Calculated properties

compound, space group, case, functional, volume per atom [Å3/atom], experiment
tetragonal Ti3WCo2, "P4/mmm, tetragonal", -, EAM (force field), 15, -
Ti8PdSi2Bi4, I-42m, -, r²SCAN, 19, -
GeSi3, P-4m2, at 1 GPa, r²SCAN, 20, -
hexagonal SrIr3Ga2, "P6/mmm, hexagonal", -, SCAN+rVV10, 17, -
orthorhombic Ba3GeO, "Imma, orthorhombic", -, r²SCAN, 31, -
cubic Sc2ZnAg, "Fm-3m, cubic", -, r²SCAN, 19, -
Rb4NaCd3F12, Im-3m, -, r²SCAN, 17, -
orthorhombic BaCoO2, "Cmme, orthorhombic", -1.5% biaxial strain in the (010) plane, SevenNet-0 (machine-learned potential), 15, unstrained BaCoO2 (P3121): volume 16.62 Å³/atom (diffraction)